Task: estimate the r²SCAN result for Sc2TiN3 [P-3m1].
Answer: energy of formation -2.1 eV/atom

Task: estimate the HSE06 result for Te3O7 [P-1].
Answer: computed least direct gap 3.04 eV

Q: What does r2SCAN+rVV10 give for TlPt2S3 [P-3m1] (remark: without LO-TO splitting)?
A: The top optical phonon is 356 cm-1.

Q: What does r2SCAN+rVV10 give for SrAlH5 [Ama2]?
A: The volume is 10 Å³/atom.
As measured, SrAlH5 (Pbcm) has a volume of 10.49 Å³/atom (diffraction).

Task: estimate the r2SCAN+rVV10 result for AgTcO4 [I-42m].
Answer: volume 15 Å³/atom
In experiments on AgTcO4 (I41/a), the volume is 13.84 Å³/atom (100 K, diffraction).

Q: What does HSE06+D3 give for K2PbO2 [Cm]?
A: The computed band gap is 2.9 eV.

Task: estimate the Boltzmann equation in PET-MAD, on a structure that the potential relaxed and DFT didn't result for xenotime YPO4 [I41/amd] (temperature: 300).
Answer: mean lattice thermal conductivity at 300 K by the Boltzmann equation in a learned potential 16.43 W/(m K), lattice thermal conductivity in its best direction at 300 K by the Boltzmann equation in a learned potential 23.98 W/(m K), lattice thermal conductivity in its worst direction at 300 K by the Boltzmann equation in a learned potential 12.65 W/(m K), ratio of the best direction's lattice thermal conductivity to the worst's at 300 K by the Boltzmann equation in a learned potential 1.90, mean lattice thermal conductivity with one isotope of each element at 300 K by the Boltzmann equation in a learned potential 16.47 W/(m K) and mean width of the phonons, as a share of their frequency, at 300 K by the Boltzmann equation in a learned potential 1.0 %
Experimentally, it has a thermal conductivity of 12.02 W/(m K) (polycrystal, 98% dense, 293 K, from thermal diffusivity and specific heat).

Task: estimate the WC result for AlB2-type ScB2 (+4.5% shear, axes [11-20] and [0001]).
Answer: density of states within about 0.2 eV of the Fermi level 0.305 states/eV per atom, mean Fermi velocity 6.037 10⁵ m/s, energy relative to the unstrained cell 11.65 meV/atom and shear stress 8.386 GPa

Task: estimate the r2SCAN+rVV10 result for TiP2S6 [R3].
Answer: volume 22 Å³/atom
Measurements on TiP2S6 (Fdd2) find a volume of 24.13 Å³/atom (diffraction).

Task: estimate the GFN1-xTB (tight binding) result for RuO2 [P4_2/mnm] (under uniaxial strain of +0.5% in the [001] direction).
Answer: energy relative to the unstrained cell 0.165 meV/atom and uniaxial stress, positive in tension 1.287 GPa

Q: What does r²SCAN give for ordered YTe0.5Se1.5 [Imm2]?
A: The volume is 26 Å³/atom.

Task: estimate the PBEsol, from the optical spectrum result for CaPtGe [Pnma] (wavelength: 633, thickness: 10).
Answer: plasma energy of the free electrons 3.94 eV

Q: What does r2SCAN+rVV10 with independent particles and HSE06's gap, at long wavelengths give for MgCl2 [Pnma] (gap: HSE06, wavelength: 589, thickness: 500)?
A: The long-wave refractive index by independent particles is 1.72 and the long-wave birefringence by independent particles is 0.018.
When MgCl2 (chloromagnesite) is measured, the refractive index is 1.675 (at 589 nm, single value).

Task: estimate the r2SCAN+U result for Cr2B2O5 [P-1].
Answer: density 3.64 g/cm³

Task: estimate the GGA-PBE result for Zr3Pb [Pm-3n].
Answer: density 8.66 g/cm³, energy above competing phases 3 meV/atom, cohesive energy 5.55 eV/atom and states at Fermi level 1.69 per eV per atom

Task: estimate the GGA-PBEsol result for ordered ZnS0.5Te0.5 [P3m1] ((0001) biaxial strain, ε = +1%).
Answer: computed band gap 0.2 eV
Measurements on unstrained ZnS0.5Te0.5 (alloy) find a band gap of 2.36 eV.